Within r2SCAN meta-GGA, V2CP MAX phase (#194) is found to have a lattice vibrational free energy at 50 K of 69 meV atom⁻¹, a lattice vibrational free energy at 100 K of 68 meV atom⁻¹, a lattice vibrational free energy at 200 K of 62 meV atom⁻¹, a lattice vibrational free energy at 298 K of 49 meV atom⁻¹, a lattice vibrational free energy at 600 K of -27 meV atom⁻¹ and a lattice vibrational free energy at 1000 K of -183 meV atom⁻¹.
Within r2SCAN meta-GGA, Mn2VGa (Fm-3m) is found to have a volume of 13.8 Å3/atom. Measurements on it find a volume of 14.15 Å³/atom (diffraction).
ZrGeF6 (P2/c) was studied in r²SCAN+rVV10, where its hole DOS mass m_dh equals 2.8 m0, its N_v at room temperature equals 1.2e+20 cm^-3 and its energy separation ΔE to the next valence band equals 0.27 eV.
ScPdZn (#62) was studied in r²SCAN, Reuss's bound at 300 K, where its B_R (300 K, r2SCAN) equals 99.5 GPa.
Within r2SCAN meta-GGA, Pd2Be (#139) is found to have a modulus of elasticity in shear of 70.1 GPa, a Young's modulus E of 187 GPa, a Poisson's ratio of 0.33, a crystal density of 9.92 g/cm^3, a bulk modulus of 183 GPa and a universal anisotropy index A^U of 0.63.
Within r²SCAN+rVV10, AgHg2InTe4 (#121) is found to have a 298 K rms displacement ⟨u_c²⟩^(1/2) of silver atoms of 0.182 Å, a r.m.s. amplitude of thermal vibration of Ag transverse to the c-axis at T = 298 K of 0.192 Å, a 298 K rms displacement ⟨u_c²⟩^(1/2) of mercury atoms of 0.203 Å, a r.m.s. amplitude of thermal vibration of Hg transverse to the c-axis at T = 298 K of 0.193 Å, a 298 K rms displacement ⟨u_c²⟩^(1/2) of indium atoms of 0.134 Å and a r.m.s. amplitude of thermal vibration of In transverse to the c-axis at T = 298 K of 0.143 Å.
Within r2SCAN meta-GGA, the 99Ru nuclear gamma resonance (NGR) spectrum of Gd5Ru19P12 (#189) is found to have an average isomer shift relative to Ru metal of -0.39 mm/s.
Sr2Ag2TeSeF2 (P4mm) was studied in r2SCAN meta-GGA, where its 298 K rms displacement ⟨u_c²⟩^(1/2) of selenium atoms equals 0.106 Å, its r.m.s. amplitude of thermal vibration of Se transverse to the c-axis at T = 298 K equals 0.103 Å, its 298 K rms displacement ⟨u_c²⟩^(1/2) of fluorine atoms equals 0.113 Å and its r.m.s. amplitude of thermal vibration of F transverse to the c-axis at T = 298 K equals 0.106 Å.
Within r2SCAN meta-GGA, WMoRh (I4mm) is found to have an intensity reflection coefficient at 450 nm of 63 %, an intensity reflection coefficient at 550 nm of 62 %, an intensity reflection coefficient at 633 nm of 64 % and an intensity reflection coefficient at 650 nm of 64 %.
Within r2SCAN meta-GGA, RbEuO2 (#166) is found to have a lattice vibrational free energy at 50 K of 39 meV atom⁻¹, a lattice vibrational free energy at 100 K of 35 meV atom⁻¹, a lattice vibrational free energy at 200 K of 18 meV atom⁻¹, a lattice vibrational free energy at 298 K of -8 meV atom⁻¹, a lattice vibrational free energy at 600 K of -132 meV atom⁻¹ and a lattice vibrational free energy at 1000 K of -354 meV atom⁻¹.
TiHf2VO8 (#21) (+2% biaxial strain in (100), no Poisson relaxation) was studied in r2SCAN meta-GGA (remark: doubtful), where its electronic DOS in a window of about ±0.4 eV centered on the Fermi energy equals 0.112 states/eV per atom and its energy relative to the unstrained structure equals 12.37 meV atom⁻¹.
Within r²SCAN+rVV10, Rb2HgCdCl6 (I4/m) is found to have a nearest-neighbour Cd–Cl distance of 2.61 Å, a nearest-neighbour Hg–Cl distance of 2.61 Å and a nearest-neighbour Rb–Cl distance of 3.31 Å.
C15H7NO3 (P21) was studied in r²SCAN+rVV10, where its calculated band-gap energy equals 1.59 eV.
Within r2SCAN meta-GGA, Mg3VIr4 (#123) is found to have a calculated electronic band gap E_g with SOC included of 0.00 eV.
Ba2Pd2Pt (Immm) was studied in r2SCAN meta-GGA, where its EFG tensor eigenvalue V_zz for Ba equals -7.80 ×10²¹ V/m², its EFG asymmetry (Ba) equals 0.55, its absolute value of eQV_zz/h at the barium nucleus equals 44.5 MHz, its Ba NQR frequency ν_NQR (highest line) equals 23.4 MHz, its EFG tensor eigenvalue V_zz for Pd equals 14.1 ×10²¹ V/m² and its EFG asymmetry (Pd) equals 0.37.
KCoTiS3 (#11) was studied in r2SCAN meta-GGA, where its magnetic moment equals 0.00 μ_B/atom.